Simulation summary

formula	symmetry	system	observed	method	remark	result
Th$_{7}$Rh$_{3}$	P6$_{3}$mc	-	-	r2SCAN	-	reflectance (450 nm) 60 %; reflectance (550 nm) 68 %; reflectance (633 nm) 71 %; reflectance (650 nm) 72 %
junction between InP and In$_{0.5}$Al$_{0.375}$Ga$_{0.125}$As, pseudomorphic on InP(001)	-	-	-	HSE06 + spin-orbit coupling	-	electron barrier from the first layer into the second 0.054 eV; hole barrier from the first layer into the second -0.244 eV; calculated first layer's gap 1.384 eV; calculated second layer's gap 1.194 eV
Co(H$_{2}$SeO$_{3}$)$_{2}$Cl$_{2}$·2H$_{2}$O	P2$_{1}$/c	-	-	r2SCAN+U+rVV10	-	energy above hull 0.0 meV/atom; density 3.04 g/cm³
Hf$_{3}$V$_{8}$Al	R3m	-	-	r2SCAN	-	electrons per atom (filled shells, Hf 5d) 3.1; band centre from the Fermi level (filled shells, Hf 5d) -1.44 eV; electrons per atom (filled shells, V 3d) 4.0; band centre from the Fermi level (filled shells, V 3d) -1.25 eV; electrons per atom (filled shells, Al 3p) 2.7; band centre from the Fermi level (filled shells, Al 3p) -2.61 eV
Nb3Te	Pm-3n	(110) surface, ending in Te over Nb and, on the other side, ending in Nb over Nb and Nb	-	r2SCAN	-	mean surface energy 1.64 J/m²; mean tensile surface stress averaged over directions 2.7 N/m
CsRbAuI	R3m	-	-	r2SCAN+rVV10 shifted to the HSE06 gap	-	refractive index at long wavelengths 1.91; electronic permittivity 3.64; refractive index at 589 nm 2.01; birefringence at long wavelengths 0.020; birefringence at 589 nm 0.015; Abbe number 11
K2MgSiSe4	I-42m	-	-	r2SCAN+rVV10	-	quadrupole coupling size (Mg) 5.43 MHz; highest NQR line (Mg) 1.63 MHz; field gradient Vzz (Si) -0.41 ×10²¹ V/m²; field gradient's asymmetry (Si) 0.00; field gradient Vzz (Se) 27.3 ×10²¹ V/m²; field gradient's asymmetry (Se) 0.23
Cs$_{2}$Sn$_{2}$Se$_{2}$S	C2/m	-	-	r2SCAN+rVV10	-	mean Bader basin volume (Cs) 37.1 Å³; mean Bader basin volume (Sn) 27.0 Å³; mean Bader basin volume (Se) 39.6 Å³; mean Bader basin volume (S) 32.6 Å³
In$_{4}$SiS$_{4}$	Cc	-	-	r2SCAN + spin-orbit coupling	The undoped crystal's own electrons and holes change the coefficient by 10 μV/K or more up to 10¹⁸ per cm³ at 900 K, and the second set's often at heavier doping and lower temperature too. Those values hang on the gap, and on giving electrons and holes the same relaxation time. r2SCAN usually makes a gap too narrow. HSE06 gives these bands a gap of 1.18 eV	undoped conductivity over relaxation time (600 K) 0.00073 ×10¹⁸ per Ω m s; undoped conductivity over relaxation time (900 K) 0.029 ×10¹⁸ per Ω m s
ordered CdSe$_{0.2}$Te$_{0.8}$	Imm2	-	-	Stillinger-Weber (force field)	-	volume 33 Å³ per atom
TaNbPtAu	P4mm	-	-	r2SCAN	-	field gradient Vzz (Ta) 6.33 ×10²¹ V/m²; field gradient's asymmetry (Ta) 0.00; quadrupole coupling size (Ta) 486 MHz; highest NQR line (Ta) 104 MHz; field gradient Vzz (Nb) 0.77 ×10²¹ V/m²; field gradient's asymmetry (Nb) 0.00
Nb$_{2}$AlC	R3m	-	-	OFR2	-	density of states within about 0.2 eV of the Fermi level 0.380 states/eV per atom; mean Fermi velocity 4.990 10⁵ m/s
LaNi$_{2}$RuGa$_{4}$	R$\bar{3}$m	-	-	r2SCAN	-	elastic constant (C11) 219 GPa; elastic constant (C12) 77.9 GPa; elastic constant (C13) 68.7 GPa; elastic constant (C33) 159 GPa; elastic constant (C44) 64.4 GPa; elastic constant (C14) -30.6 GPa
CaAt$_{2}$	P$\bar{3}$m1	+1% biaxial strain parallel to (0001)	-	HSE06+D3	-	volume 45 Å³ per atom
CaF$_{2}$ (111) (fluorite structure)–Sb (0001) interface	-	-	-	r2SCAN+rVV10	this method failed a lab check: a work of adhesion's change between two substrates	work of separation 0.20 J/m²; work of adhesion (at most twice the metal's surface energy) 0.20 J/m²; contact angle 109 degrees
CoTa$_{2}$F$_{12}$	P$\bar{1}$	-	-	r2SCAN+U+rVV10 shifted to the HSE06 gap	-	onset of direct absorption at 1 per μm 5.69 eV; calculated onset above band gap 0.61 eV; onset of direct absorption at 10 per μm 7.04 eV; direct absorption at 589 nm 0.00 per μm; efficiency of an ideal solar cell 0.5 μm thick by direct absorption 0.0 %
LiCuMg$_{2}$O$_{4}$	C2/c	-	-	r2SCAN	-	volume 9 Å³ per atom
Cu2TaS4	P-42m	-	-	r2SCAN+rVV10	-	quadrupole coupling size (Ta) 1732 MHz; highest NQR line (Ta) 371 MHz; field gradient Vzz (S) -5.59 ×10²¹ V/m²; field gradient's asymmetry (S) 0.49; quadrupole coupling size (S) 9.37 MHz; highest NQR line (S) 4.87 MHz
SnO	Pmn21	-	SnO (P4/nmm): bulk modulus = 35 GPa (powder, energy-dispersive X-ray diffraction under pressure)	r2SCAN+rVV10	-	gap slope with pressure -136 meV/GPa; calculated gap slope with log volume 2.24 eV; calculated least direct gap slope with log volume 2.34 eV; hydrostatic bulk modulus 16.5 GPa
CsCuAsO$_{4}$	C2/m	-	-	r2SCAN+U	-	field gradient Vzz (Cs) -3.63 ×10²¹ V/m²; field gradient's asymmetry (Cs) 0.04; quadrupole coupling size (Cs) 0.301 MHz; highest NQR line (Cs) 0.064 MHz; field gradient Vzz (Cu) -8.58 ×10²¹ V/m²; field gradient's asymmetry (Cu) 0.38
GeIrO$_{4}$	I4$_{1}$md	-	-	r2SCAN	-	magnetic moment 0.0 μB per atom
FeCo (110) [Pm$\bar{3}$m] contact to SnO$_{2}$ (100) [P4$_{2}$/mnm]	-	-	-	r2SCAN+rVV10 with HSE06 band edges	this method failed a lab check: a barrier's change between two metals on one substrate	electron barrier -0.346 eV; hole barrier 3.20 eV
RbPrO2	R-3m	-	-	r2SCAN	-	volume 19 Å³ per atom
SrSc2Hf2N5	P21/m	-	-	a learned potential, on a structure that the potential relaxed and DFT didn't	-	volume by a learned potential, on a structure that it relaxed and DFT didn't 12.41 Å³ per atom; formation energy by a learned potential, on a structure that it relaxed and DFT didn't -1.801 eV per atom; energy above rivals by a learned potential, on a structure that it relaxed and DFT didn't 82 meV per atom